Zinc (Zn) has no positive electron affinity: its atomic anion is unbound.

Argon (Ar) has no positive electron affinity: its atomic anion is unbound.

Nickel (Ni)'s electron affinity is 1.16 eV.

The element gallium (Ga) has an electron affinity of 0.30 eV.

Tantalum (Ta) has an electron affinity of 0.33 eV.

The measured electron affinity of lithium (Li) is 0.62 eV.

For potassium (K), the electron affinity is 0.50 eV.

Carbon (C)'s electron affinity is 1.26 eV.

The electron affinity of mercury (Hg) is not positive, as its atom forms no stable anion.